Calculated properties

YAs–InAlAs2(110) interface by r²SCAN with HSE06 band edges (remark: this method failed a lab check: a barrier's change between two contacts on one III–V crystal; this method failed a lab check: a barrier's change between two nitrides or other such compounds on Si or Ge) → Ec − EF at the interface 0.728 eV, EF − Ev at the interface 0.632 eV
Ni(111)/BaWO4(101) stack by r²SCAN+rVV10 → interfacial distance 2.22 Å
cubic Co2BeO4 (#227) by r²SCAN → calculated energy gap 1.8 eV
cubic FeCr3 (#223) by OFR2 (remark: doubtful) → cell volume per atom 11 Å^3/atom
rhombohedral AlSc5YN7 (#160), ε_[1-100] = -1%, uniaxial by GGA-PBEsol (remark: without LO-TO splitting) → highest phonon wavenumber at q = 0 (without LO–TO splitting) 666 cm-1
tetragonal Pt4NiSr2Ge3 (#115) by r²SCAN → formation energy from the elements -0.7 eV/atom
rutile MgF2 (P42/mnm) by B3LYP → cell volume per atom 11 Å^3/atom [expt.: volume 10.73 Å³/atom (diffraction)]
trigonal Al2MnMo3C2 (#156) by r²SCAN → cell volume per atom 13 Å^3/atom
monoclinic AlPt3Ni (#8) by GGA-PBEsol → cell volume per atom 14 Å^3/atom
Ba4SrO5 (I4/m) by r²SCAN → vibrational free energy F_vib at T = 50 K 31 meV per atom, vibrational free energy F_vib at T = 100 K 27 meV per atom, vibrational free energy F_vib at T = 200 K 6 meV per atom, vibrational free energy F_vib at T = 298 K -25 meV per atom, vibrational free energy F_vib at T = 600 K -162 meV per atom, vibrational free energy F_vib at T = 1000 K -404 meV per atom
orthorhombic Ba3GeO4 (#31), holes in the valence band by HSE06+SOC → thermoelectric power (TEP) at 600 K with doping of 1e+18 per cubic centimetre 656 uV/K, thermoelectric power (TEP) at 600 K with doping of 1e+19 per cubic centimetre 458 uV/K, thermoelectric power (TEP) at 600 K with doping of 1e+20 per cubic centimetre 266 uV/K, thermoelectric power (TEP) at 600 K with doping of 1e+21 per cubic centimetre 114 uV/K
monoclinic Zn2Cs2STe2 (#12), (0 1 0) face, 11.0 Å thick film by r²SCAN+D4 → surface EA 2.1 eV
cubic InAuPtPd (#216) by r²SCAN → interband imaginary permittivity ε″ at 3 eV 7.8, interband imaginary permittivity ε″ at 5 eV 5.8
hexagonal-diamond Ge (P63/mmc), +2.4% biaxial strain in the (11-20) plane, other dimensions held by Tersoff (force field) → lowest q = 0 optical phonon frequency ν_opt (minus sign if imaginary) 110.1 cm-1
trigonal SrCl2·6H2O (#150) by r²SCAN+rVV10 → elastic tensor component C11 45.0 GPa, elastic tensor component C12 27.2 GPa, elastic tensor component C13 15.0 GPa, elastic tensor component C33 32.4 GPa, elastic tensor component C44 12.2 GPa, elastic tensor component C14 1.4 GPa
a-Ta–Nb–B–N (62 at.% Ta, 6 at.% Nb, 26 at.% B and 6 at.% N) by r²SCAN (remark: a learned potential made the glass; this method failed its lab check) → κe + κL at 600 K 8.34 W/m·K
tetragonal Sn7CeO16 (#113), without spin polarization by HSE → calculated density 6.84 g/cm³
monoclinic Rb6IBr5 (#12) by r²SCAN+rVV10 → specific isochoric heat capacity cv at T = 298 K 0.285 J/g·K
orthorhombic Ga2PdZr (#62) by r²SCAN → zirconium 4d density of states at the Fermi energy per eV per zirconium atom 0.36, palladium 4d density of states at the Fermi energy per eV per palladium atom 0.051, gallium 4s density of states at the Fermi energy per eV per gallium atom 0.008, gallium 4p density of states at the Fermi energy per eV per gallium atom 0.054
rhombohedral Sn4BaSb2 (#166) by r²SCAN+rVV10 → ħω_p (intraband, unscreened) 4.09 eV, smallest principal Drude plasma energy ħω_p 2.79 eV, position of the lowest plasmon resonance 12.52 eV, −ε1/ε2 at 633 nm 0.23, αs (opaque sample) 38 %, daylight transmittance of a 10 nm film 16 %
monoclinic GaCd2CuS4 (#8), holes in the valence band by HSE06+SOC → thermoelectric power (TEP) at 900 K with doping of 1e+18 per cubic centimetre 694 uV/K, thermoelectric power (TEP) at 900 K with doping of 1e+19 per cubic centimetre 517 uV/K, thermoelectric power (TEP) at 900 K with doping of 1e+20 per cubic centimetre 321 uV/K, thermoelectric power (TEP) at 900 K with doping of 1e+21 per cubic centimetre 142 uV/K
C4H10CuIN2 (C2/m), electrons by HSE06+SOC → (S²σ/τ)_max at T = 300 K 3.8 ×10¹⁰ W/(m K² s), (S²σ/τ)_max at T = 600 K 10 ×10¹⁰ W/(m K² s), (S²σ/τ)_max at T = 900 K 19 ×10¹⁰ W/(m K² s)
Ba2Ag2AsP (P-6m2) by HSE → calculated energy gap 0.8 eV
monoclinic Ge6Si5C3 (#8), pressure: 8 GPa by r²SCAN → lattice parameter along the a axis 25.19 Å, lattice parameter b 3.504 Å, c lattice constant 5.054 Å, calculated density 4.645 g/cm³, nearest-neighbor distance averaged over all atoms 2.030 Å, min. Si–1NN distance 1.880 Å
monoclinic CoTeO4 (#14) by r²SCAN+U → Co-site μ_spin magnitude (incl. SOC) 2.62 μ_B
rhombohedral Ga6PdRhBa2 (#166) by r²SCAN → plasma energy 2.47 eV, root mean square (RMS) electron velocity on the Fermi surface 3.75 ×10⁵ m/s, product of resistivity and mean free path 32.8 ×10⁻¹⁶ Ω m², lowest Drude plasma frequency 2.28 eV, plasma frequency along the direction where it is highest 2.56 eV, ρ × λ (best axis) 32.5 ×10⁻¹⁶ Ω m²
monoclinic GaP3O9 (#14) by r²SCAN shifted to the HSE06 gap → lowest photon energy with direct absorption coefficient α_dir ≥ 1 μm⁻¹ 8.17 eV, calculated optical absorption onset relative to Eg 0.75 eV, lowest photon energy with direct absorption coefficient α_dir ≥ 10 μm⁻¹ 8.82 eV, coefficient of direct absorption for 589 nm light 0.00 per μm, ideal solar cell efficiency η (thickness L = 0.5 μm, direct absorption) 0.0 %
KLi2Sc3S6 (C2/m) by r²SCAN → hole effective mass at 23° from [101] 0.52 m_e, hole effective mass along b 0.54 m_e, hole effective mass at 20° from [10−1] 4.4 m_e
orthorhombic Mn2ErO5 (#55) by r²SCAN+U → E(VB) − E(VB−1) in the spin channel of the valence-band maximum 0.00 eV
tetragonal Ru5MnSc2B2 (#127) by r²SCAN → site-resolved magnetic moment (Mn) 3.16 μ_B
rhombohedral MgCsH3 (#166), interstitial Cu atom by r²SCAN with HSE06 band edges → unpaired-spin count for q = +3 0.00, unpaired-spin count for q = +1 0.00, unpaired-spin count for q = 0 1
monoclinic Ga2InAs3 (#9) by r²SCAN+rVV10 and r²SCAN → vibrational frequency with the highest IR intensity 255 cm-1, highest infrared intensity among the vibrational modes 211 km/mol, summed IR intensity ΣI_IR 1195 km/mol, ωLO,max 279 cm-1